With PBEsol, we obtain for InNbO₄ [#216] an εs of 4.1.
With HSE06, we obtain for RbB3S5 [P1] a calculated density of 2.277 g/cm³, a nearest-neighbor distance averaged over all atoms of 1.992 Å, a unit cell dimension a of 5.477 Å, a lattice parameter b of 6.064 Å, a lattice parameter c of 6.724 Å and an avg. NN distance at the Rb site (16 neighbors) of 3.799 Å.
Calculations on Bi₂La₆NO [#225] with r2SCAN+rVV10 yield a density of states at the Fermi level with spin-orbit coupling of 0.89 per eV per atom.
With PET-OMat-S (machine-learned potential), we obtain for WAg7 [I4/mmm] a heat of formation of 0.42 eV per atom.
With r2SCAN+rVV10, we obtain for BiCdCl₆Cs [#149] a mean Bader charge on cesium atoms of 0.90 e, a mean Bader charge on bismuth atoms of 1.77 e, a mean Bader charge on cadmium atoms of 1.23 e and a mean Bader charge on chlorine atoms of -0.65 e.
Calculations on Sc4Ir3RhPt4Zn4 [P-43m] with PBEsol+DMFT yield a largest screened d-shell local moment in the paramagnetic phase of 0.055 μ_B, a maximum equal-time d-shell moment of 1.116 μ_B and a quasi-particle mass in units of the bare band mass of 1.011.
Calculations on interstitial C in amorphous Sc2O3 (mean over sites) with HSE06 (remark: this method failed its lab check; a learned potential made the glass) yield a charge-state transition level (3+/4+) referenced to the VBM of 3.71 eV, a charge-state transition level (3+/4+) under the CBM of 1.78 eV, a charge-state transition level (2+/3+) referenced to the VBM of 2.23 eV, a charge-state transition level (2+/3+) under the CBM of 3.25 eV, a charge-state transition level (+/2+) referenced to the VBM of 3.72 eV and a charge-state transition level (+/2+) under the CBM of 1.76 eV.
Calculations on CeClH₂ [#164] with r2SCAN+rVV10 yield a NV (300 K) of 9.6e+20 cm⁻³, an energy offset ΔE to the next same-spin valence band of 0.00 eV and an energy distance to the opposite-spin VBM of 1.41 eV.
With PBEsol, we obtain for FePt₃ [#194] a DOS within ~0.2 eV of EF of 1.035 states/eV per atom, a spin polarization near EF of -21.05 % and a largest atomic spin magnetic moment of 3.200 μ_B. Experimentally, FePt3 (Cu3Au type, Pm-3m) has an ordered moment of 3.3 μB (for Fe, 0 K, saturation moment).
With r2SCAN+rVV10 with HSE06 band edges, we obtain for P-3m1 Sm2O2S(0001) on P21/c La2SiO5(100) (remark: 4f levels left out) a VBM of Sm₂O₂S relative to La₂SiO₅ of 1.36 eV and a CBM of Sm₂O₂S relative to La₂SiO₅ of -0.95 eV.
With r2SCAN, we obtain for IrLa₃Rh [#12] a mean interband ε″ (800–2500 nm) of 29.
With PBEsol, we obtain for Cu₂ZnZr₅ [#139] a calculated band gap of 0.00 eV.
With LDA, we obtain for AsGeMgP [#24] (remark: doubtful) a me* of 0.24 m0.
Calculations on Bi₂Ge₂Se₅ [#164] with r2SCAN+rVV10 yield a G-modulus of 26.3 GPa, a Young modulus of 64.8 GPa, a Poisson ratio (ν) of 0.23, a calculated density of 6.83 g/cm³, a bulk modulus (K) of 38.3 GPa and an AU of 1.1.
With r2SCAN + spin-orbit coupling, we obtain for As₄Ga₃In [#215] (remark: The undoped crystal's own electrons and holes change the coefficient by 10 μV/K or more up to 10¹⁸ per cm³ at 600 K and up to 10¹⁹ at 900 K, and the second set's often at heavier doping and lower temperature too. Those values hang on the gap, and on giving electrons and holes the same relaxation time. r2SCAN usually makes a gap too narrow. HSE06 gives these bands a gap of 0.89 eV) an intrinsic Seebeck coefficient at 300 K with DOS scattering of -851 uV/K, an intrinsic Seebeck coefficient at 600 K with DOS scattering of -406 uV/K and an intrinsic Seebeck coefficient at 900 K with DOS scattering of -259 uV/K.
Calculations on Al₂LaN₃ [#36] with HSE06 yield a heat of formation of -1.43 eV per atom.
With HSE06, we obtain for hcp Ag [P63/mmc] (+6.75% shear strain between [0001] and [11-20]) a lowest Γ-point phonon frequency excluding acoustic modes (imaginary reported as negative) of 62.65 cm⁻¹.
With SevenNet-l3i5 (machine-learned potential), we obtain for Ta₇Ti [#123] (in the TiMo₇ lattice) (remark: without LO-TO splitting) a highest phonon wavenumber at q = 0 (without LO–TO splitting) of 240 cm⁻¹.
With r2SCAN + spin-orbit coupling, we obtain for conduction-band electrons in CuLaSe₃Sn [#11] (remark: The undoped crystal's own electrons and holes change the coefficient by 10 μV/K or more up to 10¹⁸ per cm³ at 900 K, and the second set's often at heavier doping and lower temperature too. Those values hang on the gap, and on giving electrons and holes the same relaxation time. r2SCAN usually makes a gap too narrow) a S (900 K, doping 1e+18 cm⁻³) of -626 uV/K, a S (900 K, doping 1e+19 cm⁻³) of -443 uV/K, a S (900 K, doping 1e+20 cm⁻³) of -250 uV/K and a S (900 K, doping 1e+21 cm⁻³) of -89 uV/K.
Calculations on a NbTa₄W(110) slab [#123] (4.6 Å slab) with PBEsol yield a WF of 4.66 eV.
Calculations on MnNi₅Te [#123] with r2SCAN yield an electric field gradient Vzz at Mn of -0.83 ×10²¹ V/m², a Mn quadrupolar asymmetry parameter ηQ of 0.00, a magnitude of the Mn quadrupole coupling constant of 6.59 MHz, a highest ν_NQR(Mn) of 1.98 MHz, an electric field gradient Vzz at Te of 4.91 ×10²¹ V/m² and a Te quadrupolar asymmetry parameter ηQ of 0.00.
Calculations on marcasite P₂Ru with optB86b-vdW yield a unit cell dimension a of 5.133 Å, a lattice parameter b of 5.909 Å and a lattice parameter c of 2.889 Å. Experimentally, P2Ru (Pnnm) has a = 5.117, b = 5.891, c = 2.871 Å (diffraction, on the paper's own axes).
Calculations on Ge/In0.3125Al0.25Ga0.4375As on Ge(110) with HSE06 + spin-orbit coupling (remark: this method failed a lab check: barrier for electrons) yield a CBM of In₀.₃₁₂₅Al₀.₂₅Ga₀.₄₃₇₅As relative to Ge of 0.0200 eV.
With r2SCAN with HSE06 band edges, we obtain for Ni(Mg) in CdMg₂S₃ [#43] (8a (0, 0, 0)) (remark: further charges may be stable) a charge-state transition level (0/+) referenced to the VBM of 0.87 eV, a charge-state transition level (0/+) under the CBM of 2.70 eV, a charge-state transition level (−/0) referenced to the VBM of 3.00 eV and a charge-state transition level (−/0) under the CBM of 0.58 eV.
With r2SCAN, we obtain for V2CoNiIr2Al2 [P-4m2] a ħω_p (intraband, unscreened) of 2.85 eV, a minimum Drude plasma frequency over polarization directions of 2.57 eV, a lowest bulk plasmon energy of 20.02 eV, a solar absorptance αs (opaque) of 49 %, a luminous transmittance T_lum for a 10 nm thin film of 22 % and a bandwidth of hyperbolic dispersion of 0.00 eV.
Calculations on an Au(111)/RbLuSe₂(101̄4) junction with r2SCAN+rVV10 (remark: this method failed a lab check: work of separation) yield a work per unit area to separate the interface into two free surfaces of 0.82 J/m^2.
With r2SCAN+U, we obtain for Ga₄O₈V [#12] a bulk modulus B of 175 GPa.
Calculations on C₁₆H₁₃NO₃ [#4] with r2SCAN+rVV10 yield a mean Bader charge on carbon atoms of 0.22 e, a mean Bader charge on hydrogen atoms of 0.11 e, a mean Bader charge on oxygen atoms of -1.18 e and a mean Bader charge on nitrogen atoms of -1.31 e.
With HSE06, we obtain for GaInO₅Sn [#10] a heat of formation of -1.75 eV per atom.
Calculations on C₇H₅Br₂O₂Re [#11] with r2SCAN+rVV10 (remark: without LO-TO splitting) yield a highest phonon wavenumber at q = 0 (without LO–TO splitting) of 3262 cm⁻¹.
With r2SCAN, we obtain for Y4CoPt3 [Pmm2] a density of states at the Fermi level with spin-orbit coupling of 0.70 per eV per atom and an E_coh with spin-orbit coupling of 5.53 eV per atom.
Calculations on Ag₃GaSr₂ [#69] with r2SCAN yield a maximum ρλ over the transport axes of 24.5 ×10⁻¹⁶ Ω m².